DFT results

Compound & Space group & System & Method & Result & expt. \\
\hline
K2CuInP2 & Ibam & - & r²SCAN+rVV10 & O2 mass uptake (step 1) 3.6 % & - \\
Sc2TaReC4 & Immm & - & DFT-PBE & mass per unit volume 9.18 g cm⁻³; decomposition energy (negative if stable) 193 meV per atom; energy of cohesion 7.26 eV per atom; N(E_F) 0.27 per eV per atom & - \\
ordered GeS0.5Se0.5 & Pmc2_1 & 2D slab, number of layers: 2 & HSE06@PBE & calculated minimum direct band gap 1.838 eV & bulk GeS0.5Se0.5 (alloy, Pnma): smallest direct gap 1.38 eV (polarised absorption and photoreflectance) \\
WNiSi & Pnma & - & DFT (r2SCAN) & enthalpy of formation -0.4 eV per atom & - \\
In & I4/mmm & - & DFT-PBEsol & mass per unit volume 7.449 g cm⁻³; average nearest-neighbor distance ⟨d_NN⟩ 3.277 Å; shortest bond length from In to its first coordination sphere 3.277 Å; maximum first-shell In–neighbour separation r_max 3.376 Å & density 7.3 g/cm³ (face-centred tetragonal, 293 K) \\
WMo2S3Se3 & Cm & 2D slab, 1-layer & PBE+D3(BJ) & enthalpy of formation -0.7 eV per atom & - \\
B1 RbH & - & - & GW (G0W0@PBE) & calculated minimum direct band gap 5.221 eV & optical gap 4.91 eV (at an unstated temperature, by optical transmission) \\
Li3AgTe2 & Pn-3m & - & hybrid DFT (HSE06) & calculated minimum direct band gap 1.85 eV & - \\
Ba2TiS4 & Pnma & - & hybrid DFT (HSE06) & calculated E_gap 3.0 eV & - \\
Lu2Po2Te & R-3m & - & HSE06+D3 & decomposition energy (negative if stable) 42 meV per atom & - \\
Al2S3 & R-3c & -1.5% biaxial strain in the (0001) plane & HSE06@PBE & calculated E_gap 3.3 eV & unstrained Al2S3 (α, P61): band gap 4.1 eV (300 K) \\
YNbO4 & I41/amd & - & hybrid DFT (HSE06) & calculated minimum direct band gap 5.77 eV; mass per unit volume 4.69 g cm⁻³; decomposition energy (negative if stable) 98 meV per atom & YNbO4 (C2/c): optical gap 4.4 eV (at an unstated temperature, from Tauc plots of transmittance, on a single crystal); YNbO4 (β-fergusonite, C2/c): density 5.57 g/cm³ (calculated from cell) \\
MgZrNi2Bi2 & I-42d & - & r²SCAN+rVV10 & decomposition energy (negative if stable) -49 meV per atom & - \\
CuAu-I Ga0.5Al0.5As & - & (110)-plane biaxial strain: +2.4% & DFT-PBEsol & calculated E_gap 0.7 eV & - \\
ordered Ge0.125Si0.875 & Amm2 & - & rSCAN & calculated minimum direct band gap 0.853 eV & - \\
YbCuAs & P6_3/mmc & non-spin-polarized & DFT (r2SCAN) & mass per unit volume 9.05 g cm⁻³; energy of cohesion 3.89 eV per atom; N(E_F) 0.30 per eV per atom & - \\